Within r2SCAN+rVV10, double perovskite Ba₂CoWO₆ is found to have a spin moment of Co of 2.60 μB. Experimentally, it has an ordered moment of 2 μB (for Co, at 2 K, by neutron diffraction, on a powder).